Simulation summary

With r2SCAN, we obtain for B2 YIn [Pm-3m] a volume of 26.5 Å3/atom. Experimentally, YIn (Pm-3m) has a volume of 27.65 Å³/atom (diffraction).
With r2SCAN+rVV10, we obtain for tetragonal SrPt2As2 [No. 129] a density ρ of 10.54 g/cm³, an energy relative to competing phases of 70 meV atom⁻¹, a cohesive energy (E_coh) of 4.90 eV atom⁻¹ and an electronic DOS g(E_F) of 0.60 per eV per atom.
Calculations on B20 RuGe [P213] with r2SCAN yield a volume of 14.3 Å3/atom.
With BLYP, we obtain for cubic boron arsenide (ε_biax = +0.8% in the (111) plane) a volume of 14.7 Å3/atom. In the lab, unstrained BAs (F-43m) shows a volume of 13.63 Å³/atom (diffraction).
With HSE06, we obtain for strontium pyroantimonate weberite a theoretical minimum direct energy gap of 3.74 eV, a theoretical E_gap with SO coupling of 3.42 eV, a density ρ of 5.90 g/cm³ and an energy relative to competing phases of -42 meV atom⁻¹. As measured, it has a band gap of 4.0 eV (weberite).
With PBE, we obtain for cubic KH (potassium hydride) [No. 225] a static dielectric constant of 8.3.
Calculations on cubic LaGa6 [No. 221] with PBE (remark: doubtful: the average over energy may be far from the value at the Fermi level itself, and can even change the other way) yield an average DOS within approximately ±0.2 eV of the Fermi level of 0.834 states/eV per atom.
Calculations on tetragonal NiSi3P4 [No. 121] (ε_biax = -3% in the (001) plane) with PBEsol (remark: without LO-TO splitting) yield a highest Γ-point phonon frequency of 523 1/cm.
Calculations on Ga2AlN3 [P3m1] (-1% biaxial strain in the (0001) plane) with PBEsol yield a volume of 10.9 Å3/atom.
Calculations on orthorhombic Lu2S3 (lutetium sulfide) [No. 62] with PBE yield a total magnetic moment per atom of 0.00 μ_B/atom.
With r2SCAN, we obtain for orthorhombic U2BC2 [No. 63] a volume of 13.8 Å3/atom.
With PBEsol, we obtain for ZnSc2Te5 [P3m1] (wavelength: 1550, thickness: 10) a smallest eigenvalue of the plasma frequency tensor of 1.26 eV, a second-highest principal plasma energy divided by the highest of 1, a power reflection coefficient at 1550 nm of 69 %, a negative of the ratio of the real to the imaginary part of the permittivity at 1550 nm of 0.71, a lightness L* of 67 and an a* value of -1.
With r2SCAN+rVV10, we obtain for TlTaO3 [Pm-3m] a total magnetic moment per atom of 0.00 μ_B/atom.
With PBEsol, we obtain for rhombohedral RbO3I [No. 160] a volume of 17.9 Å3/atom. As measured, RbO3I (Pm-3m) has a volume of 18.47 Å³/atom (diffraction).
With r2SCAN, we obtain for orthorhombic KCaBi [No. 62] a density ρ of 4.20 g/cm³ and a cohesive energy (E_coh) of 2.62 eV atom⁻¹.
With r2SCAN, we obtain for MnCoRuP [P4/nmm] a density ρ of 8.64 g/cm³, an energy relative to competing phases of 165 meV atom⁻¹, a cohesive energy (E_coh) of 4.74 eV atom⁻¹ and an electronic DOS g(E_F) of 0.27 per eV per atom.